Task: estimate the r²SCAN result for monoclinic Sr-Pt-Ga compound Sr₃Pt₃Ga₈ (space group C2/m).
Answer: distance to the convex hull 86 meV per atom, atomisation energy per atom 3.92 eV atom⁻¹, D(E_F) 0.30 per eV per atom, bare electronic specific heat coefficient γ 10.1 mJ/(mol K²), crystallographic density D_x 8.47 g cm⁻³ and ΔE_f with SOC -0.685 eV atom⁻¹

Q: What does r²SCAN give for Y6C2O2N (space group C2/m)?
A: The distance to the convex hull is 15 meV per atom, the atomisation energy per atom is 6.36 eV atom⁻¹, the D(E_F) is 0.21 per eV per atom, the bare electronic specific heat coefficient γ is 5.5 mJ/(mol K²) and the crystallographic density D_x is 5.45 g cm⁻³.

Q: What does r²SCAN give for tetragonal Sr-Mg-Zn-Sn compound SrMgZnSn₂ (space group I4̄m2)?
A: The distance to the convex hull is 56 meV per atom, the atomisation energy per atom is 2.72 eV atom⁻¹, the D(E_F) is 0.27 per eV per atom, the bare electronic specific heat coefficient γ is 3.20 mJ/(mol K²), the crystallographic density D_x is 5.23 g cm⁻³ and the ΔE_f with SOC is -0.424 eV atom⁻¹.

Task: estimate the PBEsol+DMFT result for the (112̄0) hexagonal Zr₃NbC₂N₂ surface (space group P6̄m2) (6.3 Å film).
Answer: Sommerfeld parameter γ 13.120 mJ/(mol K²)

Q: What does r2SCAN+rVV10 give for cubic indium aluminum phosphide In₇AlP₈ (space group F4̄3m)?
A: The volume V at T = 300 K is 24.93 Å3/atom, the theoretical density at a temperature of 300 K is 4.49 g cm⁻³, the bulk modulus without zero-point or thermal effects is 73 GPa, the B(0 K) is 72 GPa, the B(300 K) is 71 GPa and the constant-pressure heat capacity at 300 K is 358 J/(mol K).

Task: estimate the r²SCAN result for hexagonal U-Co-Al compound UCoAl (space group P6̄2m).
Answer: distance to the convex hull 69 meV per atom, atomisation energy per atom 4.88 eV atom⁻¹, D(E_F) 0.80 per eV per atom, bare electronic specific heat coefficient γ 5.67 mJ/(mol K²), crystallographic density D_x 10.68 g cm⁻³ and ΔE_f with SOC -0.336 eV atom⁻¹
In the lab, it shows a Sommerfeld coefficient of 75 mJ/(mol K²) (in the paramagnetic ground state, at 0.45 K, by relaxation calorimetry, on a single crystal).

Task: estimate the r²SCAN result for tetragonal Cr-Al compound Cr₂Al (space group I4/mmm).
Answer: vibrational entropy at 50 K 1.5 J/(mol K), vibrational entropy at 100 K 12.0 J/(mol K), vibrational entropy at 200 K 42.0 J/(mol K), vibrational entropy at 298 K 66.6 J/(mol K), vibrational entropy at 600 K 115.2 J/(mol K) and vibrational entropy at 1000 K 152.4 J/(mol K)

Task: estimate the r²SCAN result for orthorhombic Hf-V-Al compound Hf₃V₂Al₆ (space group Pmmn).
Answer: atomisation energy per atom 4.94 eV atom⁻¹, D(E_F) 0.47 per eV per atom, bare electronic specific heat coefficient γ 12.3 mJ/(mol K²), crystallographic density D_x 7.02 g cm⁻³ and ΔE_f with SOC -0.401 eV atom⁻¹

Q: What does r2SCAN+rVV10 give for tetragonal Sn₄TeSe₄ (space group I4/m)?
A: The distance to the convex hull is 61 meV per atom, the atomisation energy per atom is 3.38 eV atom⁻¹, the D(E_F) is 0.41 per eV per atom, the bare electronic specific heat coefficient γ is 8.73 mJ/(mol K²), the crystallographic density D_x is 5.99 g cm⁻³ and the ΔE_f with SOC is -0.357 eV atom⁻¹.

Q: What does r²SCAN give for orthorhombic Ti-Nb-Pt compound Ti₂NbPt₃ (space group Imma)?
A: The distance to the convex hull is 21 meV per atom, the atomisation energy per atom is 6.36 eV atom⁻¹, the D(E_F) is 0.67 per eV per atom, the bare electronic specific heat coefficient γ is 9.48 mJ/(mol K²), the crystallographic density D_x is 13.72 g cm⁻³ and the ΔE_f with SOC is -0.879 eV atom⁻¹.

Q: What does r²SCAN give for tetragonal Ca-Pd-Ag compound CaPd₄Ag₈ (space group I4/mmm)?
A: The distance to the convex hull is 48 meV per atom, the atomisation energy per atom is 3.35 eV atom⁻¹, the D(E_F) is 0.27 per eV per atom, the bare electronic specific heat coefficient γ is 8.2 mJ/(mol K²) and the crystallographic density D_x is 9.41 g cm⁻³.

Task: estimate the r2SCAN+rVV10 result for orthorhombic zirconium tin sulfide ZrSnS₃ (space group Pnma).
Answer: vibrational entropy at 50 K 22.0 J/(mol K), vibrational entropy at 100 K 57.5 J/(mol K), vibrational entropy at 200 K 118.5 J/(mol K), vibrational entropy at 298 K 162.5 J/(mol K), vibrational entropy at 600 K 245.5 J/(mol K) and vibrational entropy at 1000 K 308.5 J/(mol K)

Task: estimate the r²SCAN result for orthorhombic Hf₂ZrPtAu₂Al₃ (space group Amm2).
Answer: distance to the convex hull 0.0 meV per atom, atomisation energy per atom 5.49 eV atom⁻¹, D(E_F) 0.30 per eV per atom, bare electronic specific heat coefficient γ 6.30 mJ/(mol K²), crystallographic density D_x 11.48 g cm⁻³ and ΔE_f with SOC -0.889 eV atom⁻¹

Q: What does r²SCAN give for monoclinic Nb-Ni-Pt compound Nb₂Ni₃Pt₄ (space group C2/m)?
A: The distance to the convex hull is 53 meV per atom, the atomisation energy per atom is 6.03 eV atom⁻¹, the D(E_F) is 0.61 per eV per atom, the bare electronic specific heat coefficient γ is 12.96 mJ/(mol K²), the crystallographic density D_x is 14.95 g cm⁻³ and the ΔE_f with SOC is -0.518 eV atom⁻¹.

Q: What does PBEsol+DMFT give for trigonal titanium tin tantalum selenide TiSnTaSe₆ (space group P3m1)?
A: The Sommerfeld parameter γ is 8.361 mJ/(mol K²).

Q: What does PBEsol+DMFT give for tetragonal titanium nickel phosphide TiNi₂P₂ (space group I4/mmm)?
A: The Sommerfeld parameter γ is 4.965 mJ/(mol K²).

Q: What does PBEsol+DMFT give for the (110) tetragonal Ti-Cr-Rh compound Ti₂CrRh surface (space group P4/mmm) (4.2 Å film)?
A: The Sommerfeld parameter γ is 17.760 mJ/(mol K²).

Task: estimate the r²SCAN result for rhombohedral scandium niobium oxide Sc₆NbO₁₂ (space group R3̄).
Answer: vibrational entropy at 50 K 19 J/(mol K), vibrational entropy at 100 K 78 J/(mol K), vibrational entropy at 200 K 228 J/(mol K), vibrational entropy at 298 K 363 J/(mol K), vibrational entropy at 600 K 654 J/(mol K) and vibrational entropy at 1000 K 885 J/(mol K)

Q: What does r²SCAN give for monoclinic Sc₂Ti₄Si₃N₃ (space group C2/c)?
A: The distance to the convex hull is 111 meV per atom, the atomisation energy per atom is 5.94 eV atom⁻¹, the D(E_F) is 0.45 per eV per atom, the bare electronic specific heat coefficient γ is 12.7 mJ/(mol K²) and the crystallographic density D_x is 4.32 g cm⁻³.

Q: What does PBEsol+DMFT give for tetragonal Pd-Ni-Zn compound PdNi₂Zn (space group P4/mmm) (on the lattice of PdNi2Al)?
A: The Sommerfeld parameter γ is 41.48 mJ/(mol K²).

Task: estimate the r2SCAN+DMFT at 600 K with a fixed double counting result for hexagonal pentatitanium trisilicide (Ti₅Si₃) (space group P6₃/mcm).
Answer: proportion of states on the magnetic ions at the poorer edge of the DMFT band gap, defined as 0 if the gap is absent or set by a broad band 0.00 % and electronic heat capacity coefficient by DMFT 10.96 mJ/(mol K²)

Task: estimate the r2SCAN, harmonic, at constant volume result for rhombohedral bismuth aluminum nitride BiAl₅₃N₅₄ (space group R3).
Answer: r2SCAN harmonic phonon heat capacity at 298 K 1631 J/(mol K)

Q: What does r²SCAN give for LaMgPtAu (space group R3m)?
A: The distance to the convex hull is 15 meV per atom, the atomisation energy per atom is 4.62 eV atom⁻¹, the D(E_F) is 0.42 per eV per atom, the bare electronic specific heat coefficient γ is 3.96 mJ/(mol K²), the crystallographic density D_x is 10.28 g cm⁻³ and the ΔE_f with SOC is -0.924 eV atom⁻¹.

Task: estimate the a learned potential, quasi-harmonic to first order, at constant pressure, on a structure that the potential relaxed and DFT didn't result for rhombohedral alumina (Al₂O₃) (space group R3̄c).
Answer: C_p at 300 K (MLIP) 78.5 J/(mol K)
As measured, it has a heat capacity of 77.9 J/(mol K) (sapphire, 298 K).

Task: estimate the first-order quasi-harmonic phonons in HSE06 (with r2SCAN's k-mesh correction) result for monoclinic calcium lanthanum tantalum oxide Ca₂LaTaO₆ (space group Pc).
Answer: HSE06 bulk modulus (Reuss average) at 300 K 130.5 GPa, HSE06 mean CLTE, 300 K to 1000 K 10.1 ×10⁻⁶ K⁻¹, average linear thermal expansion coefficient at 300 K (HSE06) 8.9 ×10⁻⁶ K⁻¹, HSE06-calculated mean Grüneisen constant at 300 K 1.46, HSE06 isobaric heat capacity at 300 K 204 J/(mol K) and HSE06-calculated thermal pressure slope α_V·K_T at 300 K 3.56 MPa/K

Task: estimate the r2SCAN+rVV10 result for non-crystalline GeTeSe (atomic ratio Ge:Te:Se = 39:21:40) (remark: a learned potential made the glass).
Answer: vibrational entropy (300 K) 5.05 k_B per atom and zero-point energy 25.5 meV per atom

Q: What does r2SCAN, harmonic, at constant volume give for orthorhombic thorium nickel carbide Th₂NiC (space group Cmcm)?
A: The r2SCAN harmonic phonon heat capacity at 298 K is 93.6 J/(mol K).

Q: What does r²SCAN give for hexagonal Zr-Ni-Zn compound Zr₆NiZn₂ (space group P6̄2m)?
A: The distance to the convex hull is 21 meV per atom, the atomisation energy per atom is 4.86 eV atom⁻¹, the D(E_F) is 0.92 per eV per atom, the bare electronic specific heat coefficient γ is 19.53 mJ/(mol K²) and the crystallographic density D_x is 6.87 g cm⁻³.

Q: What does PBEsol, quasi-harmonic to first order, at constant pressure, with the electrons' part, if any give for orthorhombic cadmium thioaluminate (CdAl₂S₄) (space group Imma)?
A: The C_p at 300 K (PBEsol) is 151.9 J/(mol K).

Q: What does r²SCAN give for hexagonal scandium titanium carbide ScTiC₂ (space group P6₃/mmc)?
A: The distance to the convex hull is 55 meV per atom, the atomisation energy per atom is 6.72 eV atom⁻¹, the D(E_F) is 0.32 per eV per atom, the bare electronic specific heat coefficient γ is 3.04 mJ/(mol K²) and the crystallographic density D_x is 4.27 g cm⁻³.

Task: estimate the r²SCAN result for SrCdGe (space group Pnma).
Answer: distance to the convex hull 0.0 meV per atom, atomisation energy per atom 2.81 eV atom⁻¹, D(E_F) 0.09 per eV per atom, bare electronic specific heat coefficient γ 0.63 mJ/(mol K²) and crystallographic density D_x 5.89 g cm⁻³

Task: estimate the r²SCAN result for cubic Sc-Cu-Al compound Sc₆Cu₁₆Al₇ (space group Fm3̄m).
Answer: distance to the convex hull 0.0 meV per atom, atomisation energy per atom 4.25 eV atom⁻¹, D(E_F) 0.39 per eV per atom, bare electronic specific heat coefficient γ 26.4 mJ/(mol K²) and crystallographic density D_x 5.82 g cm⁻³